First-principles data

[r²SCAN] KVO(SO4)2 (space group P2_12_12_1): electron density-of-states effective mass = 11 m0, Nc at room temperature = 9e+20 cm⁻³, energy difference between the first and second conduction bands = 0.00 eV, effective mass of a hole (m*h) = 12 m0, hole density-of-states effective mass = 7.8 m0, VB effective density of states at room temperature = 5.5e+20 cm⁻³
[HSE] MgPt6Sn (space group P4/mmm): near-Fermi-level density of states (DOS, window half-width ≈ 0.2 eV) = 0.512 states/eV per atom
[r²SCAN] LuRh3B (space group Pm-3m): saturation magnetization = 0.072 T, spin polarization at the Fermi level = 7 %
[HSE06+D3(BJ)] 1T-HfSe2, at 1.5 GPa: computed min. direct gap = 1.889 eV [observed: HfSe2 (1T, P-3m1) at ambient pressure: smallest direct gap 2.02 eV (reflectivity)]
[HSE06 with spin–orbit coupling] Cu2InBSe4 (space group I-4), electron carriers: thermopower at 600 K for a doping level of 1e+18 cm⁻³ = -339 uV/K, thermopower at 600 K for a doping level of 1e+19 cm⁻³ = -160 uV/K, thermopower at 600 K for a doping level of 1e+20 cm⁻³ = -63 uV/K
[r²SCAN] Mg2Pd3O8 (space group C2/m), at T = 600 K: lattice thermal conductivity along the a axis = 6.4 W m-1 K-1, b-axis lattice thermal conductivity = 16 W m-1 K-1, lattice thermal conductivity along the c axis = 17 W m-1 K-1
[r²SCAN] TiMnFe4 (space group F-43m): formation energy per atom = -0.1 eV atom⁻¹
[r²SCAN] ErPtAl (space group Pnma) (remark: 4f levels left out): computed electronic band gap = 0.0 eV
[r2SCAN+U] Cs3VCl6·4H2O (space group Immm): saturation magnetization = 0.052 T
[r²SCAN] Ba3RhCu (space group P2_1/m): formation energy per atom = -0.1 eV atom⁻¹
[Boltzmann equation in r2SCAN+rVV10] wurtzite-stannite Cu2CdGeS4 (space group Pmn2_1): coherence fraction κC/(κP + κC) at room temperature from r2SCAN BTE calculations = 2.92 %, ratio of the largest to the smallest principal lattice thermal conductivity at room temperature in r2SCAN with van der Waals interactions = 1.37, minimum over directions of the lattice thermal conductivity (LTC) at room temperature using r²SCAN with a dispersion correction = 3.59 W m-1 K-1, mean phonon Γ/ω (r2SCAN+vdW, 300 K) = 2.3 %, average κL at room temperature (BTE, r2SCAN) = 4.36 W m-1 K-1
[the study of a defect (r2SCAN, along one configuration coordinate)] CaZnOS (space group P6_3mc), N_{O} center: Huang-Rhys factor of the defect = 16.4, room-temperature spectral width of the acceptor emission = 0.468 eV